DFT results

Compound; Symmetry; Case; Method; Remark; Result; measured
AlInGa2S4Se2; P1; +2.4% uniaxial strain along [010], other dimensions held; DFT (PBEsol); -; lowest optical phonon at the zone centre (negative if imaginary) 39.87 cm⁻¹; -
tetragonal GeAs; -; -; r2SCAN meta-GGA; -; band centre from the Fermi level (filled shells, As 4p) -3.71 eV; -
CuGa3P2Se2; P-4m2; neutral Se vacancy, Se-rich; r2SCAN meta-GGA; -; defect formation energy 3.07 eV; -
rhombohedral NdOF; R-3m; -; r2SCAN meta-GGA; -; "rms displacement along one axis at 0 K (Nd) 0.031 Å; rms displacement along one axis at 0 K (O) 0.054 Å; rms displacement along one axis at 0 K (F) 0.060 Å"; -
PtZn2In; P63/mmc; -; r2SCAN meta-GGA; -; "quadrupole coupling size (In) 591 MHz; highest NQR line (In) 98.4 MHz"; -
tetragonal V3Cr2Ga(101) surface; P4/mmm, No. 123; VCr-terminated, with VGa beneath; r2SCAN meta-GGA; -; tensile surface stress averaged over directions 1.3 N/m; -
spodiosite-type Ca2(PO4)Cl; -; -; r2SCAN meta-GGA; -; "mean phonon frequency (Ca) 206 cm-1; mean phonon frequency (P) 645 cm-1; mean phonon frequency (O) 496 cm-1; mean phonon frequency (Cl) 165 cm-1"; -
triclinic C14H12N2O3; P-1, No. 2; -; r2SCAN+rVV10; -; "mean Bader charge (C) 0.34 e; mean Bader charge (H) 0.12 e; mean Bader charge (O) -1.20 e; mean Bader charge (N) -1.32 e"; -
orthorhombic La6ScMg5; Cmmm, No. 65; -; r2SCAN meta-GGA; -; "electrons per atom (filled shells, La 5d) 2.7; band centre from the Fermi level (filled shells, La 5d) -1.10 eV; electrons per atom (filled shells, La 4f) 0.1; band centre from the Fermi level (filled shells, La 4f) -0.63 eV; electrons per atom (filled shells, Sc 3d) 1.6; band centre from the Fermi level (filled shells, Sc 3d) -0.86 eV"; -
orthorhombic Ca2Sn2S5(100) surface; Cmc21, No. 36; Ca2Sn2S5-terminated, with Ca2Sn2S5 beneath, from the bulk band edges; HSE06 hybrid DFT; -; surface electron affinity 3.78 eV; -
tetragonal LaPd2Ge2(101) surface; I4/mmm, No. 139; Pd-terminated, with Ge beneath; r2SCAN meta-GGA; -; work function 4.80 eV; -
rhombohedral TlBiPo2; R-3m, No. 166; -; r2SCAN+rVV10; -; "rms displacement along one axis at 298 K (Tl) 0.155 Å; rms displacement along one axis at 298 K (Bi) 0.128 Å; rms displacement along one axis at 298 K (Po) 0.112 Å"; -
hexagonal Na2AgAuS2; P-6m2, No. 187; -; HSE06 hybrid DFT; -; lowest optical phonon at the zone centre (negative if imaginary) 15.79 cm⁻¹; -
SiGe/a-Al2O3 interface; -; -; r2SCAN with hybrid band edges; "a learned potential made the glass; this method failed its lab check"; "electron barrier 2.337 eV; hole barrier 4.032 eV"; -
Hf2Co2Sn; Cmmm; -; r2SCAN meta-GGA; -; volume 17.4 Å³ per atom; -
C10H7F2N3O; P-1; -; r2SCAN+rVV10; -; "shear modulus 5.0 GPa; Young's modulus 13.4 GPa; Poisson ratio 0.35; density 1.65 g/cm³; hydrostatic bulk modulus 13.4 GPa; universal anisotropy index 7.1"; -
cubic Gd3Co4Ge13; Pm-3n, No. 223; -; r2SCAN meta-GGA; -; energy of formation -0.30 eV per atom; -
LiO2I; Cmcm; -; rev-vdW-DF2; -; "shear modulus (Hill average) 19.76 GPa; Young's modulus (Hill average) 49.80 GPa; Poisson's ratio (Hill average) 0.260"; -
tetragonal La2Sc2As2O; I4/mmm, No. 139; -; r2SCAN meta-GGA; -; "nearest neighbours (Sc–O) 2.15 Å; nearest neighbours (La–O) 2.81 Å; nearest neighbours (Sc–As) 2.91 Å"; -
CaYC4; Cmmm; +3% uniaxial strain along [001]; PET-MAD-S 1.6 (machine-learned potential); -; lowest optical phonon at the zone centre (negative if imaginary) 98.72 cm⁻¹; -
monoclinic NaLiZnSe2(110) surface; C2/m, No. 12; film thickness 3.8 Å; DFT (PBEsol); -; surface energy 0.34 J/m²; -
NiAs-type PtSb; -; -; AM05; -; energy of formation -0.42 eV per atom; formation enthalpy -105 kJ/mol (298.15 K, direct synthesis calorimetry)
Ag(NH3)CN; Pbcm; -; r2SCAN+rVV10; -; mean electron mass 0.68 electron masses; -
hexagonal Cs2Mo3As3; P-6m2, No. 187; -; r2SCAN+rVV10; -; volume 27.8 Å³ per atom; -
Tl2RhF6; P-3m1; -; r2SCAN meta-GGA; -; "energy above hull 10 meV/atom; cohesive energy 3.58 eV/atom; density 7.18 g/cm³; formation energy with spin-orbit coupling -1.883 eV/atom"; -
tetragonal ordered Al2Sn0.5Si0.5Te; I-4, No. 82; +2% biaxial strain parallel to (001); DFT (PBEsol); -; "energy relative to the unstrained cell 4.929 meV/atom; mean in-plane stress, positive in tension 1.406 GPa"; -
monoclinic Sc2Sn2O7; C2/m, No. 12; -; DFT (PBEsol); -; elastic Debye temperature 402.3 K; -
Ti3AlC4; Pm-3m; -; r2SCAN meta-GGA; -; bulk modulus 246 GPa; -
monoclinic NiRh2Ir8; C2/m, No. 12; -; r2SCAN meta-GGA; -; "states at the Fermi level per eV per atom of its element (Ni 3d) 1.18; states at the Fermi level per eV per atom of its element (Rh 4d) 1.05; states at the Fermi level per eV per atom of its element (Ir 5d) 0.88"; -
tetragonal Co2PdPt9; P4/mmm, No. 123; -; r2SCAN + spin-orbit coupling; -; spin magnetisation 0.46 T; -
rhombohedral Sb; R-3m; dilute Hf solute; r2SCAN+rVV10; it replaces Sb; "heat of solution from its element 0.66 eV; heat of solution at saturation 2.15 eV; change of volume -10.3 Å³ per solute atom"; -
RbY20Ge18Te2; Cmmm; -; r2SCAN meta-GGA; -; "mean surface energy of the equilibrium shape 0.35 J/m²; share of the equilibrium shape on its main form of face 75 %; flatness of the equilibrium shape 5.33; elongation of the equilibrium shape 1.18; sphericity of the equilibrium shape 0.57; formation energy of a 5 nm particle -0.897 eV per atom"; -